hybrid DFT (HSE06) run on CaCoF5 (C2/m) finished: largest sphere-integrated Co moment magnitude = 3.17 Bohr magnetons, largest sphere-integrated F moment magnitude = 0.14 Bohr magnetons
DFT (r2SCAN) run on Ti5Ru4Cu (No. 123) finished: zz component of the Cu electric-field-gradient tensor in its principal axis system = -0.82 ×10²¹ V/m², quadrupole asymmetry parameter for copper = 0.00, absolute value of eQV_zz/h at the copper nucleus = 4.35 MHz, highest nuclear quadrupole resonance frequency of copper = 2.18 MHz
DFT (r2SCAN) run on AuAlSn (C2/m), 119Sn Mössbauer spectrum finished: chemical isomer shift of tin relative to SnO2 or CaSnO3 = 2.57 mm/s, quadrupole splitting (QS) at the Sn site = 0.13 mm/s, zz component of the Sn electric-field-gradient tensor in its principal axis system = -1.53 ×10²¹ V/m², quadrupole asymmetry parameter for tin = 0.22
r2SCAN+rVV10 run on Cu2MnHfS4 (No. 11) finished: mean atomic volume = 19 Å^3/atom
DFT (r2SCAN) run on Na3MnIn3S8 (R-3m) finished: DOS effective mass md* of the conduction band = 3.4 m0, effective density of states at the conduction band edge at 300 K = 1.5e+20 cm⁻³, splitting between the lowest CB and the next like-spin CB = 0.18 eV, hole effective mass mp* = 1.1 m0, mh* (DOS) = 7.5 m0, effective density of states at the valence band edge at 300 K = 5.2e+20 cm⁻³
r2SCAN+rVV10 run on Rb2ZnCl4(010) (Pnma) on RbYS2(10-14) (R-3m) finished: separation work = 0.33 J/m^2, shortest interatomic distance across the interface = 2.85 Å, interface dipole potential = 0.19 eV
r2SCAN+rVV10 shifted to the HSE06 gap run on AlSe (No. 12) finished: computed excess of the optical onset over the energy gap = 1.33 eV, photon energy at which the direct absorption coefficient reaches 10 μm⁻¹ = 3.59 eV, α_direct at λ = 589 nm = 0.00 per μm, limiting efficiency of a 0.5-micrometre-thick solar cell based on the direct absorption spectrum = 1.5 %
hybrid DFT (HSE06) run on KCu3F6 (P1) finished: computed single-spin-channel band gap = 4.68 eV
MS-B86bl run on ScAgTe2 (No. 113) finished: E_form = -0.8 eV per atom
HISS run on PbBiO2F (P21/m), (010) surface, 7.7 Å film finished: computed minimum direct energy gap = 4.462 eV
hybrid DFT (HSE06) run on MnSn4Te5 (No. 79) finished: computed energy gap = 0.4 eV
DFT (r2SCAN) run on Zr2Pd3 (No. 63) finished: average imaginary part of the interband relative permittivity (800–2500 nm) = 33
r2SCAN+rVV10 run on K3InNp2S6 (No. 12) finished: net magnetization = 0.7 μB/atom
DFT (PBE) run on Mn3Ta2O8 (No. 88) finished: μ_spin(Mn) = 4.11 Bohr magnetons
r2SCAN+rVV10 run on BaAu3Sb (No. 63) finished: zz component of the Ba electric-field-gradient tensor in its principal axis system = 2.01 ×10²¹ V/m², quadrupole asymmetry parameter for barium = 0.01, absolute value of eQV_zz/h at the barium nucleus = 11.5 MHz, highest nuclear quadrupole resonance frequency of barium = 5.74 MHz, zz component of the Sb electric-field-gradient tensor in its principal axis system = -2.39 ×10²¹ V/m², quadrupole asymmetry parameter for antimony = 0.58
r2SCAN+rVV10 run on Cs2AmCl4 (I4/mmm) finished: unsigned on-site spin magnetic moment (Am, w/ SOC) = 6.28 Bohr magnetons, spin contribution to the total magnetic moment with SOC = 6.86 μB per formula unit
r2SCAN+SOC run on AgNO3 (No. 61), hole transport finished: maximum power factor divided by relaxation time at 300 K = 5.3 ×10¹⁰ W/(m K² s), maximum power factor divided by relaxation time at 600 K = 7.3 ×10¹⁰ W/(m K² s)
r2SCAN+U run on Na3Ni(CO3)(PO4) (No. 11) finished: mean atomic volume = 11 Å^3/atom; vs experimental value: volume 11.46 Å³/atom (300 K, diffraction)
DFT (r2SCAN) run on Na2Hg3S4 (No. 61) (remark: has imaginary modes; without LO-TO splitting) finished: ω_max(Γ) = 351 cm-1
r2SCAN+rVV10 shifted to the HSE06 gap run on Cs3Pb2Cl7 (I4/mmm) finished: photon energy at which the direct absorption coefficient reaches 1 μm⁻¹ = 3.10 eV, computed excess of the optical onset over the energy gap = 0.00 eV, photon energy at which the direct absorption coefficient reaches 10 μm⁻¹ = 3.76 eV, α_direct at λ = 589 nm = 0.00 per μm, limiting efficiency of a 0.5-micrometre-thick solar cell based on the direct absorption spectrum = 3.4 %
DFT (r2SCAN) run on Hf2C (No. 164) finished: E_form = -0.8 eV per atom
DFT (r2SCAN) run on Y2Ir2In (No. 71), -3% equibiaxial strain in (100) finished: lowest ω_opt(Γ) (< 0 if imaginary) = 70.45 cm-1
r2SCAN+rVV10 run on Ba7BiSe5 (No. 63) finished: spin contribution to the total magnetic moment with SOC = 0.94 μB per formula unit
DFT (r2SCAN) run on Cd5(AsO4)3Cl (P63/m) finished: O 2p electron count per atom (filled states) = 5.1, oxygen 2p band centre (filled states only, valence band top at zero) = -2.77 eV, Cl 3p electron count per atom (filled states) = 5.7, chlorine 3p band centre (filled states only, valence band top at zero) = -1.96 eV